First-principles data

Within GW (G0W0 from r2SCAN), SrGe2I6 (space group C2/m) (-1% biaxial strain parallel to (001)) is found to have a calculated minimum vertical band gap of 3.538 eV.
Within r2SCAN meta-GGA, Ni6Ge2B (space group P-62m) is found to have a maximum ρλ over the transport axes of 13.7 ×10⁻¹⁶ Ω m².
Na6GaF12 (space group R-3) was studied in r2SCAN meta-GGA, where its principal EFG component Vzz at the Na site equals 0.86 ×10²¹ V/m², its (Vxx − Vyy)/Vzz at the Na site equals 0.17, its magnitude of the Na quadrupole coupling constant equals 2.17 MHz, its frequency of the uppermost Na NQR line equals 1.09 MHz, its principal EFG component Vzz at the Ga site equals 2.19 ×10²¹ V/m² and its (Vxx − Vyy)/Vzz at the Ga site equals 0.00.
Within r2SCAN+rVV10, Sb(0001) on B2O3(01−11) (trigonal boria structure) (remark: this method failed a lab check: a work of adhesion's change between two substrates) is found to have a separation work of 0.180 J/m², a work of adhesion (limited to the metal's work of cohesion) of 0.178 J/m² and an equilibrium wetting angle θeq of 114 °.
the Cd3Se2S(010) surface (space group Cc) (terminated by Cd2Se2 over Cd2SeS and, on the other side, terminated by Cd2SeS over Cd2SeS) was studied in r2SCAN+rVV10, where its surface energy averaged over both terminations equals 0.50 J/m² and its mean tensile surface stress τ (in-plane average) equals 0.3 N/m.
2L-CrAgP2Se6 was studied in r2SCAN+rVV10 (remark: this method failed a lab check: work of separation), where its work of adhesion (Wad) equals 0.259 J/m².
Na4SnS4 (sodium tin sulfide) (space group P-42_1c) was studied in r2SCAN meta-GGA, where its bulk modulus B0 equals 26 GPa.
Within r2SCAN meta-GGA, intermetallic CaTiNi2 (space group P4/mmm) is found to have a mean Bader effective charge QB of Ca of 1.23 e, a mean Bader effective charge QB of Ti of 1.34 e and a mean Bader effective charge QB of Ni of -1.28 e.
Within r2SCAN meta-GGA, intermetallic CaAu12In6 (space group R-3) is found to have a ΔEf of -0.26 eV/atom.
intermetallic CoIr (space group P-6m2) was studied in r2SCAN meta-GGA, where its ħω_p equals 6.29 eV, its r.m.s. Fermi speed equals 5.21 ×10⁵ m/s, its product of resistivity and mean free path equals 7.29 ×10⁻¹⁶ Ω m², its plasma frequency along the direction where it is lowest equals 5.24 eV, its ωp,max equals 6.75 eV and its resistivity–mean free path product along the best axis equals 7.28 ×10⁻¹⁶ Ω m².
Within r2SCAN+U+rVV10, CsAg2MnCl6 (space group P-1) is found to have a density of states at the Fermi level of 0.39 per eV per atom.
Zr2SeS3 (space group Pmn2_1) was studied in r2SCAN + SOC (remark: The undoped crystal's own electrons and holes change the coefficient by 10 μV/K or more up to 10¹⁸ per cm³ at 900 K, and the second set's often at heavier doping and lower temperature too. Those values hang on the gap, and on giving electrons and holes the same relaxation time. r2SCAN usually makes a gap too narrow. HSE06 gives these bands a gap of 1.45 eV), where its undoped a-axis Seebeck coefficient at 600 K equals -122 uV/K, its undoped a-axis Seebeck coefficient at 900 K equals -134 uV/K, its undoped b-axis Seebeck coefficient at 600 K equals -417 uV/K, its undoped b-axis Seebeck coefficient at 900 K equals -268 uV/K, its undoped c-axis Seebeck coefficient at 600 K equals 1032 uV/K and its undoped c-axis Seebeck coefficient at 900 K equals 720 uV/K.
Within r2SCAN + SOC, holes in the valence band of BaZnSi3O8 (space group P-1) (remark: The holes are so heavy that they may hop rather than move in bands, which the calculation assumes) is found to have a peak thermoelectric power factor per relaxation time at 300 K of 4.9 ×10¹⁰ W/(m K² s), a peak thermoelectric power factor per relaxation time at 600 K of 5.5 ×10¹⁰ W/(m K² s) and a peak thermoelectric power factor per relaxation time at 900 K of 5.2 ×10¹⁰ W/(m K² s).
Within r2SCAN meta-GGA, vanadium phosphide on gallium antimonide (001) is found to have an areal energy density of the interface of 1.71 J/m².
Zn3(PO4)2 (space group P2_1/c) was studied in r2SCAN meta-GGA, where its bulk-to-shear modulus ratio equals 2.27, its speed of sound (longitudinal) equals 5.63 km/s, its shear sound velocity equals 2.97 km/s, its mean sound speed equals 3.32 km/s, its Debye temperature θD equals 442 K and its amorphous limit of the lattice thermal conductivity equals 1.3 W/m·K.
orthorhombic La2Ti2O7 (space group Cmc2_1) was studied in r2SCAN meta-GGA, where its cell volume per atom equals 12.7 Å^3/atom. In experiments on La2Ti2O7 (P21), the volume is 12.65 Å³/atom (diffraction).
A film with its surfaces parallel to the (11-20) planes of intermetallic MgIr2Zn6 (~7 Å thick ({10-10} of the parent hexagonal lattice), outermost Zn replaced by In) was studied in DFT-LDA, where its density of states within about 0.2 eV of the Fermi energy equals 0.415 states/eV per atom.
Within r2SCAN meta-GGA, PdSi (palladium silicide) (space group F-43m) is found to have a calculated energy band gap of 0.00 eV. Experimentally, PdSi (B31, Pnma) has a band gap of 0 eV (a metal, no gap).
cubic SiGe(110) grown on orthorhombic BiGaO3(001) was studied in r2SCAN+rVV10, where its ideal work of separation (W_sep) equals 1.68 J/m² and its closest atomic contact across the interface equals 1.64 Å.
intermetallic Ni2Pt3Au (space group P4/mmm) was studied in r2SCAN meta-GGA, where its d(log moment)/d(log volume) equals 1.23 and its bulk modulus equals 214 GPa.
Hf7TaO16 (hafnium tantalum oxide) (space group P1) was studied in r2SCAN0 (remark: the magnetic order is undecided), where its largest site-resolved magnetic moment equals 0.38 μB, its magnetisation μ0M equals 0.00 T and its lowest energy among non-FM spin configurations, referenced to FM equals 0.0 meV per magnetic atom.
Within r2SCAN+rVV10, Sc3Zr4S7 (scandium zirconium sulfide) (space group P-6) is found to have a calculated energy band gap of 0.00 eV.
intermetallic Ni3PtPd8Tl4 (space group I4/mmm) was studied in r2SCAN meta-GGA, where its density of states within about 0.4 eV of the Fermi energy equals 0.684 states/eV per atom, its degree of spin polarisation around EF equals -51.65 %, its max. atomic spin moment ms equals 0.815 μB and its mixing enthalpy with respect to P4/mmm PtPd2Tl and P4/mmm NiPd2Tl equals -4.059 meV atom⁻¹.
GaInNAs (space group Pmn2_1) (-1% biaxial strain parallel to (001)) was studied in HSE06 hybrid DFT, where its calculated energy band gap equals 0.00 eV.